crystal & symmetry & system & theory & remark & result \\
\hline
Ba2 Ca1 Mg3 & P4/mmm & - & r2SCAN & - & wavelength (dip in reflectance) 630 nm; reflectance (dip in reflectance) 52 % \\
Br1 Cl4 Li1 Pb2 & C2/m & - & r2SCAN+rVV10 & - & mean Bader basin volume (Li) 3.9 Å³; mean Bader basin volume (Pb) 22.9 Å³; mean Bader basin volume (Br) 31.8 Å³; mean Bader basin volume (Cl) 29.2 Å³ \\
P5 Sc1 & P21/m & - & r2SCAN & - & mean on site force constant (Sc) 112 N/m; mean on site force constant (P) 204 N/m \\
Ba2 K1 O5 U1 & Immm & - & r2SCAN+U & One compound that might be among its lowest competing phases, Ba17U11O42 (from the Materials Project, space group P-1, with 70 atoms in its primitive cell), went uncalculated, so the energy above the hull may be too low & energy above hull 12 meV/atom \\
Hf2 N2 Ti1 & Pnma & - & r2SCAN & - & unscreened plasma energy of free electrons 3.00 eV; least unscreened plasma energy over polarisations 2.30 eV; lowest plasmon 18.03 eV; plasmonic quality −ε1/ε2 at 633 nm 0.17; sunlight absorbed by an opaque piece 45 %; daylight through a 10 nm film 29 % \\
Ga1 O3 Sb1 & R-3 & at 600 K & r2SCAN+rVV10 & - & median free path (heat carriers) 76 nm; median speed (heat carriers) 3.2 km/s; median lifetime (heat carriers) 23 ps \\
3R-WSe2 & - & rhenium at the tungsten position (ReW) & r2SCAN+rVV10 with HSE06 band edges & - & unpaired electrons (charge +1) 0.00; unpaired electrons (charge 0) 1 \\
Ag1 Mg3 Pt2 Y3 & P-62m & - & r2SCAN & - & volume 22 Å³/atom \\
La6Sn2Te3S & P-1 & Hf substituting for La (next to 2 S, 1 Sn and 3 Te), 1 in 18 & r2SCAN & doubtful: the result may have an error that comes from the set-up or the analysis & mean distance from the doped site to its 6 nearest neighbours 3.076 Å \\
Eu1 In2 Ni1 & Cmcm & - & r2SCAN & - & resistivity times mean free path along worst axis 18.7 ×10⁻¹⁶ Ω m²; spin polarisation of current -19 % \\
PdCu3Ga3 & P63/m & - & r2SCAN & - & wavelength (dip in reflectance) 620 nm; reflectance (dip in reflectance) 55 % \\
Hf2 La2 O9 Si1 & C2/m & - & HLE16 & doubtful & hole mass (harmonic mean over directions) 3.292 m_e \\
CdMo/HfO2 & - & - & r2SCAN with HSE06 band edges & a learned potential made the glass; doubtful & hole barrier 4.053 eV \\
Co5 Si1 & Cmmm & - & HSE06 & doubtful & lowest optical phonon at the zone centre (negative if imaginary) 183.5 cm⁻¹ \\
Al1 Ca1 Pt1 & Pnma & - & r2SCAN & - & colour CIELAB (L*) 77; colour CIELAB (a*) 3; colour CIELAB (b*) 3; colour CIELAB (C*) 4 \\
Ca1 Cu2 O4 & Pmna & - & HSE06 & - & computed least direct gap 2.63 eV; computed band gap with spin-orbit coupling 2.49 eV \\